1. monoclinic Pb5SnSe3Te3 [Cm, monoclinic], neutral tin-on-tellurium antisite (Sn_Te) (site 1 of 3), 36-atom cell, from the pure elements: N12 (remark: doubtful: it includes the strain energy of another functional's geometry) defect formation enthalpy ΔHf 1.94 eV
2. Ti3Se4 (10-10) on Li3N (10-10): r2SCAN+rVV10 (remark: this method failed a lab check: work of separation) ideal work of separation 1.88 J/m2
3. monolayer GaSe/W (111) interface: r2SCAN+rVV10 (remark: the sheet didn't stay whole) unrelaxed work of adhesion 3.81 J/m2, interface distance d 1.81 Å, work function Φ of the contact 4.24 eV, vacuum level shift on adding the 2D layer 0.737 eV
4. rhombohedral KNi4P2 [R-3m, rhombohedral]: r²SCAN crystallographic density Dx 5.23 g cm⁻³, E_hull (compound itself excluded from the hull) 58 meV per atom, E_coh 4.19 eV/atom, density of states at the Fermi level 0.57 per eV per atom
5. monoclinic Ca8Mg2Au [C2/m, monoclinic]: r²SCAN plasma frequency 3.04 eV, RMS Fermi velocity 3.40 ×10⁵ m/s, product of electrical resistivity ρ and carrier mean free path λ 20.3 ×10⁻¹⁶ Ω m², min. plasma freq. 2.95 eV, max. plasma freq. 3.17 eV, product of resistivity and electron mean free path along the most favourable axis 19.3 ×10⁻¹⁶ Ω m²
6. tetragonal Rh4Zn3Ga [P4/mmm, tetragonal]: r²SCAN bulk modulus 202 GPa
7. tetragonal Ca4BiSbS [I4mm, tetragonal]: r2SCAN+rVV10 mh (∥ ab) 0.82 m_0, m*h,∥c 0.20 m_0
8. tetragonal C10H6Br4Cl2CoN2 [P-4b2, tetragonal]: r2SCAN+rVV10 magnitude of the N quadrupole coupling constant 3.33 MHz, frequency of the uppermost N NQR line 2.65 MHz, principal component of the electric field gradient at the bromine site 77.6 ×10²¹ V/m², Br quadrupolar asymmetry parameter ηQ 0.04, magnitude of the Br quadrupole coupling constant 579 MHz, frequency of the uppermost Br NQR line 290 MHz
9. gallium arsenide (GaAs), tin-tellurium pair (Sn_Ga–Te_As): HSE06 net spin magnetic moment ms at defect charge +2 0 Bohr magnetons, net spin magnetic moment ms at defect charge 0 0 Bohr magnetons
10. triclinic Hg3SnH4 [P-1, triclinic]: r²SCAN bare conduction-electron plasma energy Ep 5.63 eV, lowest bare plasma energy over all polarisations 4.85 eV, energy of the lowest plasmon mode 8.08 eV, −ε′/ε″ (633 nm) 1.7, αs (opaque sample) 29 %, T_vis of a 10 nm film 52 %
11. monoclinic Bi3In5S12 [C2/m, monoclinic]: HSE06 calculated Eg^dir 2.16 eV, calculated band gap including spin-orbit coupling 1.93 eV, calculated direct gap Eg,dir with spin-orbit coupling included 1.98 eV
12. Ba2ZnO3 (001) on a CaCN2 (01-12) substrate: r2SCAN+rVV10 with HSE06 band edges valence band lineup (Ba2ZnO3 measured from CaCN2) -0.50 eV, conduction band lineup (Ba2ZnO3 measured from CaCN2) -0.89 eV
13. Ca3PdIn3Ge2 [P-62m], (10-10) surface, 6.3 Å film: r²SCAN surface energy σ 1.02 J/m2
14. tetragonal Ti5Fe4Ga [P4/mmm, tetragonal]: r²SCAN average atomic basin volume of titanium from Bader analysis 10.4 Å^3, average atomic basin volume of iron from Bader analysis 17.1 Å^3, average atomic basin volume of gallium from Bader analysis 19.0 Å^3
15. orthorhombic BiMg2O2(PO4) [Cmcm, orthorhombic]: r²SCAN magnitude of the Mg quadrupole coupling constant 6.39 MHz, frequency of the uppermost Mg NQR line 1.85 MHz, principal component of the electric field gradient at the phosphorus site -1.05 ×10²¹ V/m², P quadrupolar asymmetry parameter ηQ 0.25
16. Zr5Te4 (110) on Ta2Si (101): r2SCAN+rVV10 ideal work of separation 1.81 J/m2, shortest interfacial contact distance 2.68 Å, ΔΦ (Zr5Te4 relative to Ta2Si) -0.38 eV
17. Ba2LaFeO6 [Fm-3m], neutral O interstitial, 30-atom cell: r²SCAN (remark: not the ground state) maximum host-atom displacement 0.337 Å
18. tetragonal Rh4Zn [I4/m, tetragonal]: r²SCAN atomic volume 13.6 Å³ per atom
19. tetragonal YPd5Sb [P4/mmm, tetragonal]: r²SCAN atomic volume 18.1 Å³ per atom
20. Sc2AgS [Cmcm]: r²SCAN plasma frequency 3.48 eV, RMS Fermi velocity 4.25 ×10⁵ m/s, product of electrical resistivity ρ and carrier mean free path λ 18.1 ×10⁻¹⁶ Ω m², min. plasma freq. 1.90 eV, max. plasma freq. 4.16 eV, product of resistivity and electron mean free path along the most favourable axis 12.7 ×10⁻¹⁶ Ω m²
21. AlB2-type hafnium diboride [P6/mmm, hexagonal]: r²SCAN shear elastic modulus 253 GPa, Young's modulus (Y) 572 GPa [expt.: shear modulus = 228 GPa, Young's modulus = 500 GPa (polycrystal)]
22. cubic RhAsS [P213, cubic]: PBEsol frequency of the lowest Γ-point optical mode (negative values denote imaginary frequencies) 142.4 cm^-1, orientation-averaged phonon thermal conductivity at room temperature 34.11 W/m-K, average κL at room temperature (isotopically pure) 34.19 W/m-K
23. rhombohedral BiSiSe3 [R-3, rhombohedral]: HSE06+D3 atomic volume 25.7 Å³ per atom
24. amorphous 68SiO2-26CaO-6MgO (mol%): r2SCAN+rVV10 (remark: a learned potential made the glass) vibrational specific heat (harmonic, T = 500 K) 0.939 J/(g K), vibrational specific heat (harmonic, T = 600 K) 0.992 J/(g K)